DFT results

When Cl₄NaTi in P2₁/c, monoclinic is calculated with r2SCAN+U, the theoretical bandgap energy is 1.7 eV.
When B₆CuSi in Pbcn, orthorhombic is calculated with HSEsol, the theoretical bandgap energy is 1.8 eV.
We ran r2SCAN+rVV10 on H₄K₂Mg in I4/mmm, tetragonal and found that its theoretical bandgap energy is 4.0 eV.
When Cs₃F₉Pb₂ in R3m, rhombohedral is calculated with GW (G₀W₀@HSE06), the theoretical bandgap energy is 4.9 eV.
When CMoN₂Ti₂ in P3m1, trigonal (lattice fixed to that of Ti₂HfCN₂) is calculated with PBEsol, the theoretical bandgap energy is 0.0 eV.
We ran r2SCAN on Li2PdF5 in I4/m and found that its theoretical bandgap energy is 1.1 eV.
We ran r2SCAN on CoCuTi₂ in P4/mmm, tetragonal (+2% uniaxial deformation along [100]) and found that its theoretical bandgap energy is 0.0 eV.
We ran evGW0 on Br₂Pt₂Se in C2/c, monoclinic and found that its theoretical bandgap energy is 1.7 eV.
When Ba2CaTeO6 in Fm-3m is calculated with r2SCANh, the theoretical bandgap energy is 5.2 eV.
When Lu₃O₆Y in R3, rhombohedral is calculated with HSE06, the theoretical bandgap energy is 6.0 eV.
We ran r2SCAN on NaHgVO4 in Cmcm and found that its theoretical bandgap energy is 2.7 eV.
When MgZnO2 in P4/mmm (+0.8% biaxial strain in the (110) plane) is calculated with GW (G₀W₀@PBE), the theoretical bandgap energy is 3.3 eV. In experiments on MgZnO2 (alloy, P63mc), the band gap is 4.5 eV (film).
We ran HSE06 on CuLi₂P₃Sr₃ in P6̄2m, hexagonal and found that its theoretical bandgap energy is 0.9 eV.
When orthorhombic Ca₂Si is calculated with r2SCAN, the theoretical bandgap energy is 0.5 eV. When it is measured, the band gap is 0.9 eV (298 K, from conductivity slope or optical absorption edge, not stated which).
When Br₆LiSnY in P312, trigonal is calculated with HSE06+D3, the theoretical bandgap energy is 3.8 eV.
When PtSnY in P6̄2m, hexagonal is calculated with r2SCAN, the theoretical bandgap energy is 0.0 eV.